First-principles data

| Crystal | Space group | Case | Method | Remark | Result | experimental value |
|---|---|---|---|---|---|---|
| tetragonal Rh4ZnIn3 | P4/mmm | - | r2SCAN | - | In 5p PDOS per atom integrated over occupied states 2.0; occupied In 5p band centre relative to EF -4.21 eV | - |
| tetragonal La5Rh2Sb | I4/mcm | - | r2SCAN | - | minimum lanthanum–rhodium bond distance d_min 2.96 Å; minimum lanthanum–antimony bond distance d_min 3.47 Å | - |
| orthorhombic RbAg2Hg2F7 | Immm | - | r2SCAN | - | avg. Bader charge (Rb) 0.92 e; avg. Bader charge (Ag) 0.77 e; avg. Bader charge (Hg) 1.31 e; avg. Bader charge (F) -0.72 e | - |
| Zr2Pd3Pt4 | C2/m | - | r2SCAN | - | K0 212 GPa | - |
| tetragonal Al2SiSe | I-42d | at 300 K | r2SCAN | - | phonon thermal conductivity 18 W/(m·K); isotopically pure κph 19 W/(m·K); lattice thermal conductivity at a crystallite size of 100 nm 8.5 W/(m·K); thermal diffusivity of the lattice 12 mm²/s; isochoric heat capacity per unit volume 1.54 MJ/(m³ K); mode-heat-capacity-weighted average anharmonic linewidth as a percentage of frequency 0.77 | - |
| HfTiON2 | I4mm | - | r2SCAN | - | K/G 3.73; longitudinal wave speed cL 6.34 km s⁻¹; transverse sound velocity 2.82 km s⁻¹; average sound speed v_avg 3.18 km s⁻¹; Debye temperature (ΘD) 378 K; minimal lattice thermal conductivity (k_min) 1.1 W/(m·K) | - |
| monoclinic Ba2Cu2US5 | C2/m | - | r2SCAN | - | average Bader volume of Ba 26.0 Å³; average Bader volume of Cu 13.5 Å³; average Bader volume of U 19.4 Å³; average Bader volume of S 27.2 Å³ | - |
| trigonal CeHIBr | P-3m1 | - | r²SCAN+rVV10 | - | μ0M 0.11 T | - |
| orthorhombic CoNiPt (151) surface | Cmcm | - | r2SCAN | - | specific surface energy 2.06 J/m2 | - |
| orthorhombic Sr2ZnP2 | Ibam | Li on the Sr site (LiSr) | r²SCAN+rVV10 with HSE06 band edges | - | acceptor level (0/-1) above Ev 0.02 eV; acceptor level (0/-1) below Ec 1.38 eV | - |
| GeSe | Pmn21 | - | optB86b-vdW | - | cell volume per atom 22.7 Å^3/atom | GeSe (Pnma): volume 22.57 Å³/atom (diffraction) |
| CsPO3 | Pnma | - | r²SCAN0 | - | formation energy -2.48 eV atom⁻¹ | CsPO3 (phase not stated): formation enthalpy -296.7 kcal/mol (298 K) |
| Cu3VTe3Se | R3m | - | r2SCAN | - | energy above the convex hull 2 meV atom⁻¹; energy of cohesion 3.58 eV atom⁻¹; mass per unit volume 5.90 g/cc; SOC-corrected formation energy -0.364 eV atom⁻¹ | - |
| melt-quenched amorphous silicon tantalum oxynitride (Ta/(Si+Ta) = 0.08, N/(N+O) = 0.38) | - | - | HSE06 | a learned potential made the glass | computed band gap including tail states 3.314 eV | - |
| CsRb2KS2 | P-4m2 | +3.6% uniaxial strain along [100], other dimensions held | r2SCAN | - | lowest ω_opt(Γ) (< 0 if imaginary) 42.90 cm⁻¹; direction-averaged optical dielectric constant 3.030; n∞ (orientational average) 1.741 | - |
| AlB2N2P | I-4m2 | - | vdW-DF3-opt1 | - | formation energy -0.75 eV atom⁻¹ | - |
| tetragonal CrNi2Pd | P4/mmm | - | r2SCAN | - | Drude plasma energy ħΩ_p 4.88 eV; r.m.s. Fermi speed 3.56 ×10⁵ m/s; bulk resistivity × electron mean free path 7.95 ×10⁻¹⁶ Ω m²; spin polarization of the current -13 % | - |
| hexagonal Ce3MnBi5 | P63/mcm | - | r²SCAN+rVV10 | - | absorptive part of the interband relative permittivity at 3 eV 16; absorptive part of the interband relative permittivity at 5 eV 8.7 | - |
| cubic HfCoPtZn | F-43m | - | r2SCAN | - | log-log slope of magnetic moment versus volume 0.91; bulk modulus under hydrostatic loading 174 GPa | - |
| MnPd9Cu2 | P4/mmm | - | r2SCAN | - | cell volume per atom 14.4 Å^3/atom | - |
| trigonal CdAs2O6 | P-31m | - | r2SCAN | - | electron Fröhlich parameter αe 1.38; electron-polaron binding energy Eb 91 meV; polaron mass for electrons 0.37 mₑ; dimensionless Fröhlich hole–phonon coupling constant 3.78; hole-polaron binding energy Eb 260 meV; average energy of the polar longitudinal-optic modes 65 meV | - |
| AgCu2I4 | I-4 | - | MS2 | - | N(E) within ~0.2 eV of EF 0.801 states/eV per atom | - |
| amorphous Si3N4 | - | interstitial Fe, mean over sites | HSE06 | this method failed its lab check in oxides; a learned potential made the glass; often metastable | triple donor level (+3/+2) above Ev -0.53 eV; triple donor level (+3/+2) below Ec 4.74 eV | - |
| rhombohedral HgP | R-3m | - | Boltzmann equation in r²SCAN+rVV10 | - | average frequency-normalised phonon broadening at room temperature from r2SCAN including dispersion interactions 28.6 % | - |